Computed values

## PoS2 in C2/m
r2SCAN+rVV10 results
mean electron mass: 0.52 electron masses

## Sr3VN3 in P63/m
r2SCAN results
mean electron mass: 2.40 electron masses

## BaSr2TeO6 in P21/c
r2SCAN results
mean electron mass: 0.51 electron masses

## GaCuS2 in R-3m
PBEsol results
mean electron mass: 0.30 electron masses
experiment: GaCuS2 (I-42d): electron mass 0.13 m_e (phase-shift-difference)

## KNa3Au2Sb2 in Pm
r2SCAN+rVV10 results
mean electron mass: 0.23 electron masses

## Mg5TeSe4 in Immm, +2% biaxial strain in (100), no Poisson relaxation
vdW-DF results
remark: doubtful
mean electron mass: 0.29 electron masses

## AgSbSe2 in C2/c
r2SCAN+rVV10 results
mean electron mass: 0.52 electron masses

## LaCsSeTe in R3m
WC results
mean electron mass: 0.58 electron masses

## Li2FeAlO4 in Pmn21
rSCAN results
remark: doubtful
mean electron mass: 7.60 electron masses

## CsBaSb in P4/nmm
mBJ results
mean electron mass: 1.14 electron masses

## K3NaSn2O6 in C2/m
r2SCAN results
mean electron mass: 0.38 electron masses

## Fr4VS4 in P42/nmc
r2SCAN+rVV10 results
mean electron mass: 3.40 electron masses

## C12H8AuN5O3 in C2
r2SCAN+D3(BJ) results
mean electron mass: 3.52 electron masses

## GdY7O12 in I212121
r2SCAN results
mean electron mass: 0.63 electron masses

## C12H12Cl4N2Pt in P-1
r2SCAN+rVV10 results
mean electron mass: 0.91 electron masses

## La4N2S3 in C2/m
r2SCAN+rVV10 results
mean electron mass: 1.10 electron masses

## double perovskite Sr2CoNbO6 in Fm-3m
MGGAC results
remark: doubtful
mean electron mass: 0.55 electron masses

## Na3CuBr4 in I-42m
r2SCAN+rVV10 results
mean electron mass: 0.37 electron masses

## Rb3Sr3IO8 in R-3m
r2SCAN results
mean electron mass: 0.53 electron masses

## FeGa3 in P42/mnm
LDA results
mean electron mass: 0.95 electron masses

## SrCaBi2B2S8 in Cm
HLE17 results
mean electron mass: 0.59 electron masses

## BaYAgS3 in P21/m
r2SCAN+rVV10 results
mean electron mass: 0.50 electron masses

## BaCaZnF6 in Imma
r2SCAN results
mean electron mass: 0.55 electron masses

## RbTl4Br2Cl3 in Immm
r2SCAN+rVV10 results
mean electron mass: 0.56 electron masses

## C4O6 in P21/c
r2SCAN+D3(BJ) results
mean electron mass: 0.75 electron masses

## α-strontium aluminate
r2SCAN results
mean electron mass: 0.44 electron masses

## Pb2(IO3)(PO4) in P21/c
r2SCAN results
mean electron mass: 1.50 electron masses

## SrAg2S2 in I41/amd
r2SCAN results
mean electron mass: 0.38 electron masses

## SrYAgS3 in C2/m
r2SCAN results
mean electron mass: 0.46 electron masses

## KNdSiSe4 in P21
r2SCAN+rVV10 results
mean electron mass: 1.20 electron masses

## NaHfAsSe in R3m
r2SCAN results
mean electron mass: 0.55 electron masses

## zinc blende cadmium selenide, under uniaxial strain of +2.25% in the [111] direction, other dimensions fixed
GLLB-SC results
mean electron mass: 0.09 electron masses
experiment: CdSe (F-43m): electron mass 0.119 m_e (film, doped, 10.5 nm, 4.2 K, cyclotron resonance)